Computed values

Calculations on the cesium nickel hydride Cs2NiH6 (space group Fm-3m) with r²SCAN yield a me* of 1.20 m_0.
With r²SCAN, we obtain for the (116) face of Hf3CoRh2Bi3 intermetallic (space group I-4m2) (non-spin-polarized) an E_vac − EF of 4.00 eV.
With r²SCAN, we obtain for KNiUS4 (space group P21/m) a PDOS(EF) of nickel 3d orbitals per eV per atom of Ni of 0.23, a PDOS(EF) of uranium 6d orbitals per eV per atom of U of 0.033, a PDOS(EF) of uranium 5f orbitals per eV per atom of U of 0.79 and a PDOS(EF) of sulfur 3p orbitals per eV per atom of S of 0.072.
Calculations on La2Mg6Sn3 intermetallic (space group P-62m) with r²SCAN yield an absorptive part of the interband relative permittivity at 0.5 eV of 11, an absorptive part of the interband relative permittivity at 0.75 eV of 22, an absorptive part of the interband relative permittivity at 1 eV of 25, an absorptive part of the interband relative permittivity at 1.25 eV of 30, an absorptive part of the interband relative permittivity at 1.5 eV of 33 and an absorptive part of the interband relative permittivity at 2 eV of 27.
With r2SCAN+rVV10, we obtain for an I-4 Cu2ZnSnS4 (100)/I4/mmm BaO2 (001) junction a shortest interfacial contact distance of 2.88 Å.
With PET-OMat-S (machine-learned potential), we obtain for the cesium potassium mercury telluride CsKHgTe (space group F-43m) a wavenumber of the lowest-lying optical phonon at the Brillouin zone centre (negative if imaginary) of 29.05 cm^-1.
With r²SCAN, we obtain for Sc4GaS5 (space group R-3m) a computed VBM–CBM gap of 0.00 eV.
Calculations on USnBr6 (space group P-1) with r2SCAN+rVV10 yield a net spin moment of 0.00 μB per atom.
Experiment gives NaMg3Al6Si6O18(BO3)3(OH)4 (R3m) a density of 3.027 g/cm³ (dravite). Calculations on NaMg3Al6Si6O18(BO3)3(OH)4 (space group R3m) with r²SCAN yield an energy above the convex hull of 0.0 meV per atom, a cohesive energy of 6.04 eV/atom and a ρ of 3.01 g/cc.
With HISS, we obtain for Ta5NbIr2Ni4 (space group I4/mmm) a computed VBM–CBM gap of 0.00 eV.
In experiments on SrRuO3 (orthorhombic perovskite, Pnma), the bulk modulus is 192 GPa (powder, 300 K, high-pressure XRD equation of state). Calculations on SrRuO3 (SRO) (space group P2_1/m) with r²SCAN yield a compression modulus of 136 GPa.
Calculations on the yttrium nickel boride Y2Ni3B6 (space group Cmmm) with r²SCAN yield a Drude plasma energy ħΩ_p of 3.27 eV, a Fermi velocity vF (rms) of 3.72 ×10⁵ m/s, a ρ0 × λ of 18.8 ×10⁻¹⁶ Ω m², a lowest free-carrier plasma energy of 2.72 eV, a largest intraband plasma frequency of 3.59 eV and a resistivity–mean free path product along the best axis of 16.3 ×10⁻¹⁶ Ω m².
Calculations on the lanthanum scandium aluminum oxide La2ScAlO6 (space group P2_1/c) with r²SCAN yield an elastic tensor component C46 of 9.1 GPa.
With r²SCAN, we obtain for the sodium tantalum oxide Na5TaO5 (space group C2/c) (for T = 300 K) an a-axis phonon thermal conductivity κph of 3.5 W/(m K), a b-direction phonon thermal conductivity kph of 2.6 W/(m K) and a κL along c of 2.9 W/(m K).
With r2SCAN+U, we obtain for the thallium tungsten oxide TlWO3 (space group I4_1/a) an energy lowering from the trial's own spin structure to the most stable one found, whether collinear or non-collinear of 0.0 meV per magnetic atom, a noncollinear stabilization energy with the crystal structure held fixed of 0.0 meV per magnetic atom, an energy gain of noncollinear order over the lowest collinear state of 0.0 meV per magnetic atom, a noncoplanar energy gain ΔE vs. the lowest collinear or coplanar spin arrangement of 0.0 meV per magnetic atom, a ΔE = E(FM) − E(lowest order, noncollinear included) of 0.0 meV per magnetic atom and a μ₀M (noncollinearity allowed) of 0.14 T.
With r²SCAN, we obtain for VMoAs2 (space group Pmc21) a mean atomic volume of 16.0 Å^3/atom.
With r2SCAN shifted to the HSE06 gap, we obtain for the silver manganese titanium sulfide Ag2MnTi2S6 (space group P-31m) a computed absorption threshold measured from the band-gap energy of 0.28 eV, a direct-transition absorption onset at α = 10 × 10⁴ cm⁻¹ of 1.30 eV, a direct absorption coefficient at 589 nm of 29 per μm and an ideal solar cell efficiency for a 0.5 μm thick absorber with direct absorption only of 23.2 %.
Calculations on C28H30MnN4O8 (space group P-1) with r2SCAN+rVV10 yield a separation of the two highest valence bands in the VBM spin channel of 0.35 eV and an energy distance to the opposite-spin VBM of 2.05 eV.
Calculations on WNi6Rh intermetallic (space group I4/mmm) with r²SCAN yield a mean atomic volume of 11.6 Å^3/atom.
With r2SCAN+rVV10, we obtain for W (110) bonded to La2SiO5 (−101) (remark: this method failed a lab check: a work of adhesion's change between two substrates) a separation work of 1.31 J/m^2, an adhesion work (no more than twice the surface energy of the metal) of 1.31 J/m^2 and an equilibrium contact angle of 132 °.
Calculations on Pt4SeS3 (space group P-4m2) with r2SCAN + SOC (remark: The undoped crystal's own electrons and holes change the coefficient by 10 μV/K or more up to 10¹⁸ per cm³ at 600 K and up to 10¹⁹ at 900 K, and the second set's often at heavier doping and lower temperature too. Those values hang on the gap, and on giving electrons and holes the same relaxation time. r2SCAN usually makes a gap too narrow. HSE06 gives these bands a gap of 1.44 eV) yield an undoped Seebeck coefficient at 300 K in the density-of-states scattering model of 307 uV/K, an undoped Seebeck coefficient at 600 K in the density-of-states scattering model of -75 uV/K and an undoped Seebeck coefficient at 900 K in the density-of-states scattering model of -167 uV/K.
Calculations on the (100) surface of Al8Si (space group I4/mmm) (ending in 3 Al over 3 Al and, on the other side, ending in Al2Si over 3 Al) with r²SCAN yield an average surface energy of the two slab faces of 0.99 J/m^2 and a mean tensile surface stress averaged over in-plane directions of 0.8 N/m.
Calculations on the yttrium copper phosphide YCu3P2 (space group P-3m1) with r²SCAN yield a lattice parameter along the a axis of 3.954 Å, a lattice parameter c of 6.595 Å, a ρ of 6.351 g/cc, a nearest-neighbor distance averaged over all atoms of 2.457 Å and an average distance d_avg from P to the 3 nearest atoms of 2.343 Å.
Calculations on a H interstitial in FrSc(SeO4)2 (space group P-3) with r2SCAN with HSE06 band edges yield an E_ZPL (electron capture, initial charge 0) of 3.29 eV, a lattice relaxation energy for electron capture by the 0 charge state of 1.86 eV, a mean phonon energy ħω for electron capture at q = 0 of 69 meV, a classical nonradiative multiphonon (NMP) barrier for electron capture in charge state 0 of 0.28 eV, a luminescence peak if a centre of charge 0 captures an electron radiatively of 1.43 eV and a luminescence band width at 300 K for capture of an electron by the defect with charge 0 of 0.90 eV.
Calculations on the manganese zirconium nitride MnZr3N5 (space group P2_1/c) with r²SCAN yield a ρ of 6.25 g/cc, a formation energy with respect to competing phases of 97 meV per atom, a cohesive energy of 6.35 eV/atom and a N(EF) of 0.04 per eV per atom.
Calculations on the tungsten manganese antimonide WMn4Sb4 (space group I4/m) with r²SCAN yield a ρ of 7.82 g/cc, a formation energy with respect to competing phases of 178 meV per atom, a cohesive energy of 3.48 eV/atom and a N(EF) of 0.36 per eV per atom.
Calculations on KNpO2(NO3)3 (space group C2/c) with r²SCAN yield an E_form of -1.22 eV/atom.
With r²SCAN, we obtain for Pd6Ag5Sn (space group P2/m) an absorptive part ε2 of the interband dielectric function averaged from 800 to 2500 nm of 31.
With r²SCAN, we obtain for Hf5TiRu4 intermetallic (space group P4/mmm) a compression modulus of 172 GPa.
Calculations on Sr3RhCmO6 (space group R-3c) with HSE yield a computed VBM–CBM gap of 3.72 eV.
With HSE06 + SOC, we obtain for holes in BaCa2In6O12 (space group P-6) a thermoelectric power (TEP) at 600 K with doping of 1e+18 per cubic centimetre of 817 uV/K, a thermoelectric power (TEP) at 600 K with doping of 1e+19 per cubic centimetre of 618 uV/K, a thermoelectric power (TEP) at 600 K with doping of 1e+20 per cubic centimetre of 420 uV/K and a thermoelectric power (TEP) at 600 K with doping of 1e+21 per cubic centimetre of 224 uV/K.
Calculations on Nb12IrAl3 intermetallic (space group Pmmm) with r²SCAN yield an absorptive part of the interband relative permittivity at 3 eV of 19 and an absorptive part of the interband relative permittivity at 5 eV of 11.